Simulation summary

We ran r²SCAN on Gd2Ti2O7 pyrochlore and found that its B0 is 202 GPa. In experiments on it, the bulk modulus is 176 GPa (high-pressure X-ray diffraction).
We ran r²SCAN on TiNb5C5 in C2/m, monoclinic and found that its B0 is 269 GPa.
When TaVIn in Imma is calculated with GGA-PBEsol, the B0 is 169 GPa.
We ran r²SCAN+rVV10 on C16H14Cl2CuN4S2 in P21/c and found that its B0 is 15 GPa.